Computed values

1. ZnBe₂Se₃ in Cc: a hybrid's calculation of manganese's light (HSE06 ΔSCF on r²SCAN+U's structure, scaled to measurement) energy of Mn²⁺'s emission 2.051 eV
2. Zn2SCl2 in I-4m2: a hybrid's calculation of manganese's light (HSE06 ΔSCF on r²SCAN+U's structure, scaled to measurement) energy of Mn²⁺'s emission 2.21 eV
3. NaCa₄AlSn₃Te₄O₂₄ in P312: a hybrid's calculation of manganese's light (HSE06 ΔSCF on r²SCAN+U's structure, scaled to measurement) energy of Mn²⁺'s emission 2.47 eV
4. MgAl₂SiN₄ in Pmn2₁: a hybrid's calculation of manganese's light (HSE06 ΔSCF on r²SCAN+U's structure, scaled to measurement) energy of Mn²⁺'s emission 1.936 eV
5. PbCd₂Br₆ in R-3m: a hybrid's calculation of manganese's light (HSE06 ΔSCF on r²SCAN+U's structure, scaled to measurement) energy of Mn²⁺'s emission 1.94 eV
6. Mg10Hg2B18O39 in Cm: a hybrid's calculation of manganese's light (HSE06 ΔSCF on r²SCAN+U's structure, scaled to measurement) energy of Mn²⁺'s emission 2.31 eV
7. Mg₂(PO₄)Cl in Pna2₁: a hybrid's calculation of manganese's light (HSE06 ΔSCF on r²SCAN+U's structure, scaled to measurement) energy of Mn²⁺'s emission 2.051 eV
8. SrHfSiO₅ in C2/c, ion: Mn2+, site: Sr: a hybrid's calculation of manganese's light (HSE06 ΔSCF on r²SCAN+U's structure, scaled to measurement) energy of Mn²⁺'s emission 2.05 eV